- ScCr2GeS6 (R3): DFT-r2SCAN E_above_hull 116 meV per atom, atomization energy per atom 4.31 eV/atom, electronic density of states at the Fermi level N(E_F) 0.18 per eV per atom, Sommerfeld parameter γ from the bare DOS at E_F 4.2 mJ/(mol K²), calculated density 3.71 g/cm3
- Li7TcO6 (R3): DFT-r2SCAN E_above_hull 46 meV per atom, atomization energy per atom 4.41 eV/atom, electronic density of states at the Fermi level N(E_F) 0.07 per eV per atom, Sommerfeld parameter γ from the bare DOS at E_F 2.5 mJ/(mol K²), calculated density 3.22 g/cm3
- Ba2SrGeO (P4/mmm): r²SCAN+rVV10 E_above_hull 78 meV per atom, atomization energy per atom 4.20 eV/atom, electronic density of states at the Fermi level N(E_F) 0.018 per eV per atom, Sommerfeld parameter γ from the bare DOS at E_F 0.20 mJ/(mol K²), calculated density 5.18 g/cm3
- Ca4Ir7Sb6 (Im-3m): DFT-r2SCAN E_above_hull 0.0 meV per atom, atomization energy per atom 4.97 eV/atom, electronic density of states at the Fermi level N(E_F) 0.37 per eV per atom, Sommerfeld parameter γ from the bare DOS at E_F 14.8 mJ/(mol K²), calculated density 11.18 g/cm3, formation enthalpy with spin-orbit coupling -0.623 eV/atom
- Ce2Rh2Tl (P4/mbm): DFT-r2SCAN E_above_hull 0.0 meV per atom, atomization energy per atom 4.91 eV/atom, electronic density of states at the Fermi level N(E_F) 1.24 per eV per atom, Sommerfeld parameter γ from the bare DOS at E_F 14.65 mJ/(mol K²), calculated density 10.54 g/cm3, formation enthalpy with spin-orbit coupling -0.751 eV/atom
- La8AuSn2 (C2/m): DFT-r2SCAN E_above_hull 51 meV per atom, atomization energy per atom 4.29 eV/atom, electronic density of states at the Fermi level N(E_F) 1.01 per eV per atom, Sommerfeld parameter γ from the bare DOS at E_F 26.2 mJ/(mol K²), calculated density 7.01 g/cm3, formation enthalpy with spin-orbit coupling -0.537 eV/atom
- PdPt14Al (Amm2): DFT-r2SCAN E_above_hull 45 meV per atom, atomization energy per atom 5.61 eV/atom, electronic density of states at the Fermi level N(E_F) 1.53 per eV per atom, Sommerfeld parameter γ from the bare DOS at E_F 57.6 mJ/(mol K²), calculated density 19.58 g/cm3, formation enthalpy with spin-orbit coupling -0.151 eV/atom
- La2Pd4Ge3As (P-4m2): DFT-r2SCAN E_above_hull 65 meV per atom, atomization energy per atom 4.78 eV/atom, electronic density of states at the Fermi level N(E_F) 0.63 per eV per atom, Sommerfeld parameter γ from the bare DOS at E_F 14.8 mJ/(mol K²), calculated density 8.44 g/cm3
- Ba2Au4Sn3Bi (P-4m2): DFT-r2SCAN E_above_hull 12 meV per atom, atomization energy per atom 3.60 eV/atom, electronic density of states at the Fermi level N(E_F) 0.45 per eV per atom, Sommerfeld parameter γ from the bare DOS at E_F 10.6 mJ/(mol K²), calculated density 9.99 g/cm3, formation enthalpy with spin-orbit coupling -0.618 eV/atom
- TaCrGa (Imma): DFT-r2SCAN E_above_hull 77 meV per atom, atomization energy per atom 4.92 eV/atom, electronic density of states at the Fermi level N(E_F) 0.59 per eV per atom, Sommerfeld parameter γ from the bare DOS at E_F 4.14 mJ/(mol K²), calculated density 11.28 g/cm3, formation enthalpy with spin-orbit coupling -0.162 eV/atom
- ScPt3 (P63/mmc): DFT-r2SCAN E_above_hull 35 meV per atom, atomization energy per atom 6.35 eV/atom, electronic density of states at the Fermi level N(E_F) 0.73 per eV per atom, Sommerfeld parameter γ from the bare DOS at E_F 6.88 mJ/(mol K²), calculated density 16.55 g/cm3, formation enthalpy with spin-orbit coupling -1.051 eV/atom [lab value: ScPt3 (Pm-3m): formation enthalpy = -380 kJ/mol, or -0.98 eV/atom]
- HfNb8B12 (Immm): DFT-r2SCAN E_above_hull 5 meV per atom, atomization energy per atom 7.16 eV/atom, electronic density of states at the Fermi level N(E_F) 0.24 per eV per atom, Sommerfeld parameter γ from the bare DOS at E_F 12.0 mJ/(mol K²), calculated density 7.88 g/cm3, formation enthalpy with spin-orbit coupling -0.868 eV/atom
- Ag4Zn (I4/mmm): DFT-r2SCAN E_above_hull 8 meV per atom, atomization energy per atom 2.60 eV/atom, electronic density of states at the Fermi level N(E_F) 0.26 per eV per atom, Sommerfeld parameter γ from the bare DOS at E_F 3.05 mJ/(mol K²), calculated density 9.94 g/cm3
- Ag2Cl2F (Cc): DFT-r2SCAN E_above_hull 36 meV per atom, atomization energy per atom 2.64 eV/atom, electronic density of states at the Fermi level N(E_F) 0.53 per eV per atom, Sommerfeld parameter γ from the bare DOS at E_F 6.30 mJ/(mol K²), calculated density 5.04 g/cm3
- Ca8PtAg2 (C2/m): DFT-r2SCAN E_above_hull 62 meV per atom, atomization energy per atom 2.85 eV/atom, electronic density of states at the Fermi level N(E_F) 0.84 per eV per atom, Sommerfeld parameter γ from the bare DOS at E_F 21.7 mJ/(mol K²), calculated density 3.57 g/cm3, formation enthalpy with spin-orbit coupling -0.295 eV/atom
- Ti5C4N (Immm): DFT-r2SCAN E_above_hull 0.0 meV per atom, atomization energy per atom 7.07 eV/atom, electronic density of states at the Fermi level N(E_F) 0.18 per eV per atom, Sommerfeld parameter γ from the bare DOS at E_F 4.3 mJ/(mol K²), calculated density 5.01 g/cm3
- Y2Sc3S6 (C2/m): DFT-r2SCAN E_above_hull 3 meV per atom, atomization energy per atom 5.73 eV/atom, electronic density of states at the Fermi level N(E_F) 0.42 per eV per atom, Sommerfeld parameter γ from the bare DOS at E_F 11.0 mJ/(mol K²), calculated density 3.69 g/cm3
- Sc8PtCu2 (C2/m): DFT-r2SCAN E_above_hull 16 meV per atom, atomization energy per atom 4.54 eV/atom, electronic density of states at the Fermi level N(E_F) 0.50 per eV per atom, Sommerfeld parameter γ from the bare DOS at E_F 13.1 mJ/(mol K²), calculated density 5.03 g/cm3, formation enthalpy with spin-orbit coupling -0.381 eV/atom
- HgSnSe (Cmcm): r²SCAN+rVV10 E_above_hull 67 meV per atom, atomization energy per atom 2.56 eV/atom, electronic density of states at the Fermi level N(E_F) 0.06 per eV per atom, Sommerfeld parameter γ from the bare DOS at E_F 0.39 mJ/(mol K²), calculated density 8.09 g/cm3, formation enthalpy with spin-orbit coupling -0.231 eV/atom
- Ag3Au4Ga4 (P-1): DFT-r2SCAN E_above_hull 79 meV per atom, atomization energy per atom 3.14 eV/atom, electronic density of states at the Fermi level N(E_F) 0.29 per eV per atom, Sommerfeld parameter γ from the bare DOS at E_F 7.5 mJ/(mol K²), calculated density 12.13 g/cm3, formation enthalpy with spin-orbit coupling -0.090 eV/atom
- CrFeNi2 (I-4m2): DFT-r2SCAN E_above_hull 103 meV per atom, atomization energy per atom 4.35 eV/atom, electronic density of states at the Fermi level N(E_F) 0.73 per eV per atom, Sommerfeld parameter γ from the bare DOS at E_F 6.84 mJ/(mol K²), calculated density 8.18 g/cm3
- Sr3Pd8Ag (R3m): DFT-r2SCAN E_above_hull 25 meV per atom, atomization energy per atom 3.94 eV/atom, electronic density of states at the Fermi level N(E_F) 0.53 per eV per atom, Sommerfeld parameter γ from the bare DOS at E_F 15.1 mJ/(mol K²), calculated density 8.74 g/cm3
- CaLa3N4 (Pm-3m): DFT-r2SCAN E_above_hull 72 meV per atom, atomization energy per atom 5.42 eV/atom, electronic density of states at the Fermi level N(E_F) 0.50 per eV per atom, Sommerfeld parameter γ from the bare DOS at E_F 9.44 mJ/(mol K²), calculated density 6.03 g/cm3
- BaCu3Pd4O12 (Im-3): r²SCAN+U E_above_hull 52 meV per atom, electronic density of states at the Fermi level N(E_F) 0.18 per eV per atom, Sommerfeld parameter γ from the bare DOS at E_F 8.6 mJ/(mol K²), calculated density 7.31 g/cm3
- MgIrCuGa (F-43m): DFT-r2SCAN E_above_hull 78 meV per atom, atomization energy per atom 4.21 eV/atom, electronic density of states at the Fermi level N(E_F) 0.35 per eV per atom, Sommerfeld parameter γ from the bare DOS at E_F 3.32 mJ/(mol K²), calculated density 10.36 g/cm3, formation enthalpy with spin-orbit coupling -0.301 eV/atom
- MgBi2 (C2/m): r²SCAN+rVV10 E_above_hull 147 meV per atom, atomization energy per atom 2.33 eV/atom, electronic density of states at the Fermi level N(E_F) 0.40 per eV per atom, Sommerfeld parameter γ from the bare DOS at E_F 2.82 mJ/(mol K²), calculated density 8.33 g/cm3, formation enthalpy with spin-orbit coupling -0.017 eV/atom
- LaC2 (C2/c): DFT-r2SCAN E_above_hull 0.0 meV per atom, atomization energy per atom 6.71 eV/atom, electronic density of states at the Fermi level N(E_F) 0.28 per eV per atom, Sommerfeld parameter γ from the bare DOS at E_F 2.01 mJ/(mol K²), calculated density 5.22 g/cm3 [lab value: LaC2 (CaC2 type, I4/mmm): density = 5290 kg/m³]
- NiPd6Au5 (Immm): DFT-r2SCAN E_above_hull 34 meV per atom, atomization energy per atom 3.93 eV/atom, electronic density of states at the Fermi level N(E_F) 0.50 per eV per atom, Sommerfeld parameter γ from the bare DOS at E_F 14.3 mJ/(mol K²), calculated density 14.8 g/cm3, formation enthalpy with spin-orbit coupling -0.071 eV/atom
- Sr2IrGe (R3m): r²SCAN+rVV10 E_above_hull 67 meV per atom, atomization energy per atom 4.40 eV/atom, electronic density of states at the Fermi level N(E_F) 0.76 per eV per atom, Sommerfeld parameter γ from the bare DOS at E_F 7.16 mJ/(mol K²), calculated density 5.62 g/cm3, formation enthalpy with spin-orbit coupling -0.511 eV/atom
- ZrNi2Ga4 (Pnma): DFT-r2SCAN E_above_hull 34 meV per atom, atomization energy per atom 4.27 eV/atom, electronic density of states at the Fermi level N(E_F) 0.40 per eV per atom, Sommerfeld parameter γ from the bare DOS at E_F 6.65 mJ/(mol K²), calculated density 7.89 g/cm3
- Rh2CuSn (P4/mmm): DFT-r2SCAN E_above_hull 100 meV per atom, atomization energy per atom 4.78 eV/atom, electronic density of states at the Fermi level N(E_F) 0.49 per eV per atom, Sommerfeld parameter γ from the bare DOS at E_F 4.60 mJ/(mol K²), calculated density 11 g/cm3, formation enthalpy with spin-orbit coupling -0.265 eV/atom
- Cu4Au3Ge (P4/mmm): DFT-r2SCAN E_above_hull 57 meV per atom, atomization energy per atom 3.70 eV/atom, electronic density of states at the Fermi level N(E_F) 0.29 per eV per atom, Sommerfeld parameter γ from the bare DOS at E_F 5.36 mJ/(mol K²), calculated density 13.23 g/cm3, formation enthalpy with spin-orbit coupling 0.004 eV/atom